Computed values

wurtz-stannite FeCu2SiS4 by DFT (r2SCAN) -> maximum local magnetic moment 3.21 Bohr magnetons, volume magnetization μ_0M 0.00 T, E(lowest non-FM order) − E(FM) -7 meV per magnetic atom [experimental value: ordered moment 2.9 μB (for Fe, 2 K, neutron powder diffraction)]
ScFe2SbS5 (space group C2/m) by r2SCAN+rVV10 -> maximum local magnetic moment 3.40 Bohr magnetons, volume magnetization μ_0M 0.00 T, E(lowest non-FM order) − E(FM) -61 meV per magnetic atom